Simulation summary

According to HISS, MnNi5 (Cmmm) (remark: doubtful) has an average volume per atom of 13 Å³/atom.
At the r2SCAN+rVV10 level, CoCu2GaSb2 (I212121) shows an average volume per atom of 17 Å³/atom.
At the r2SCAN meta-GGA level, HfNbO4 (I-4m2) shows an average volume per atom of 14 Å³/atom.
According to DFT (PBEsol), α-Li3N has an average volume per atom of 11 Å³/atom. When it is measured, the volume is 11.36 Å³/atom (diffraction).